Experimental results

compound	cell volume (measured)
AgAlTe2 (chalcopyrite, I-42d, 16 atoms per cell)	468 Å³, or 29.25 Å³ per atom
Cs2NaYbCl6 (cubic elpasolite, Fm-3m, 40 atoms per cell, 10 K, elastic neutron diffraction)	1188 Å³, or 29.69 Å³ per atom
CuH2SeO5 (P-1, 18 atoms per cell, diffraction)	192.1 Å³, or 10.67 Å³ per atom
Ni2MnGa (L21, Fm-3m, Z = 4, 293 K, X-ray diffraction)	197.8 Å³, or 12.37 Å³ per atom
Li2MoO4 (Fd-3m, 56 atoms per cell, powder XRD)	603.4 Å³, or 10.77 Å³ per atom
ZnAs2 (P21/c, Z = 8, diffraction)	559 Å³, or 23.29 Å³ per atom
LiCo2P3O10 (P21/m, Z = 2, 298 K, diffraction)	359.6 Å³, or 11.24 Å³ per atom
Li2MoF6 (P42212, Z = 2, diffraction)	201.8 Å³, or 11.21 Å³ per atom
Ba5In4Bi5 (tetragonal, noncentrosymmetric, P4nc, 28 atoms per cell, 293 K, single crystal X-ray diffraction)	1016 Å³, or 36.28 Å³ per atom
SO2 (Aea2, 12 atoms per cell, 143 K, diffraction)	221.4 Å³, or 18.45 Å³ per atom
KSmP2S7 (P21/c, 44 atoms per cell, diffraction)	1058 Å³, or 24.03 Å³ per atom
Mn3As2O8 (P21/c, Z = 4, 296 K, diffraction)	680.4 Å³, or 13.09 Å³ per atom
CoSe (NiAs type (B8), P63/mmc, Z = 2)	60.03 Å³, or 15.01 Å³ per atom
La4Se3O4 (Amm2, 22 atoms per cell, diffraction)	466.1 Å³, or 21.19 Å³ per atom
HoMg (Pm-3m, 2 atoms per cell)	52.95 Å³, or 26.47 Å³ per atom
PuAs (NaCl type, Fm-3m, 8 atoms per cell)	200.9 Å³, or 25.11 Å³ per atom
AlN (rock-salt (B1), Fm-3m, 8 atoms per cell, X-ray powder diffraction)	66.18 Å³, or 8.27 Å³ per atom
In4Te3 (Pnnm, 28 atoms per cell, diffraction)	885.4 Å³, or 31.62 Å³ per atom
C4HBr2S (C2/c, 64 atoms per cell, 293 K, diffraction)	1161 Å³, or 18.15 Å³ per atom